| formula | space group | case | observed | method | mean atomic volume [Å³/atom] |
|---|---|---|---|---|---|
| CaSO4 (calcium sulfate) | P6222 | - | volume = 14.72 Å³/atom (diffraction) | r²SCAN | 14.8 |
| PtI3Br | Cc | - | - | r²SCAN+rVV10 | 32.9 |
| Hf2WAl3 | R-3m | -1.5% uniaxial strain along [0001] | - | PBEsol | 17.1 |
| SO2 | Pmc21 | - | SO2 (Aea2): volume = 18.45 Å³/atom (143 K, diffraction) | PET-MAD-S 1.6+D3(BJ) (machine-learned potential) | 13.6 |
| MgCuAl intermetallic | I4mm | - | - | HSE06 | 16.0 |
| NbSiSb | P4/nmm | - | - | mBEEF | 17.7 |
| indium gallium aluminum phosphide In2GaAlP4 | P3m1 | under 6 GPa pressure | - | optB88-vdW | 22.0 |
| SbTe5 | P2/m | - | - | OFR2 | 31.8 |